r2SCAN meta-GGA gives cubic ZrBaO<sub>3</sub> [Pm-3m] ((110) in-plane biaxial strain of -3%, no out-of-plane cell relaxation) (remark: without LO-TO splitting) a highest phonon wavenumber at q = 0 (without LO–TO splitting) of 604 1/cm. In the lab, unstrained ZrBaO3 (cubic perovskite, Pm-3m) shows a highest zone-centre phonon of 516 cm⁻¹ (single crystal, infrared reflectivity with Kramers-Kronig analysis).
r²SCAN+rVV10 gives C<sub>22</sub>H<sub>18</sub>Ag<sub>4</sub>N<sub>4</sub>O<sub>8</sub> [P-1] a 24 component of the elastic stiffness tensor in Voigt notation of 25.3 GPa, a 25 component of the elastic stiffness tensor in Voigt notation of 2.4 GPa, a 26 component of the elastic stiffness tensor in Voigt notation of -5.7 GPa, a 34 component of the elastic stiffness tensor in Voigt notation of 12.2 GPa, a 35 component of the elastic stiffness tensor in Voigt notation of 1.6 GPa and a 36 component of the elastic stiffness tensor in Voigt notation of -1.3 GPa.
r²SCAN+rVV10 with HSE06 band edges gives cubic MgSe(100) on trigonal CaMg<sub>2</sub>As<sub>2</sub>(0001) a valence band offset of the film with respect to the substrate of -1.21 eV and a conduction band offset of the film with respect to the substrate of -0.52 eV.
r2SCAN meta-GGA gives the Sc-Zr-Fe-Ru compound ScZrFeRu [F-43m] a spin polarization ratio at the Fermi level of -6 %.
r2SCAN meta-GGA predicts that Bi2MgO4 [C2/m] has a K/μ of 1.70, a longitudinal sound velocity of 3.63 km/s, a transverse wave speed c<sub>T</sub> of 2.08 km/s, an average sound velocity of 2.32 km/s, a Debye temperature θ<sub>D</sub> of 279 K and a κ<sub>L</sub>,min of 0.71 W/mK.
DFT (PBEsol) gives Ti3Pt [P63/mmc] a lowest ω<sub>opt</sub>(Γ) (< 0 if imaginary) of -90.54 1/cm.
r²SCAN+U and HSE06 predicts that BaCo(CO3)F2 [P63] has a 11 component of the elastic stiffness tensor in Voigt notation of 132 GPa, a 12 component of the elastic stiffness tensor in Voigt notation of 73.0 GPa, a 13 component of the elastic stiffness tensor in Voigt notation of 37.5 GPa, a 33 component of the elastic stiffness tensor in Voigt notation of 81.9 GPa and a 44 component of the elastic stiffness tensor in Voigt notation of 32.4 GPa.
r2SCAN meta-GGA predicts that Ba2Ca3O5 [C2/m] has a mean atomic volume of 16.5 Å³ per atom.